Measured properties

compound, source, volume of the unit cell
"KYP4O12 (P21, Z = 2, 298 K, diffraction)", measured, "469.7 Å³, or 13.05 Å³ per atom"
"La2CaCu2O6 (I4/mmm, Z = 2)", measured, "286.9 Å³, or 13.04 Å³ per atom"
"TbIrGe2 (orthorhombic YIrGe2-type, Immm, 32 atoms per cell, powder, X-ray diffraction)", measured, "603.1 Å³, or 18.85 Å³ per atom"
"USb2 (tetragonal, P4/nmm, Z = 2)", measured, "159.9 Å³, or 26.64 Å³ per atom"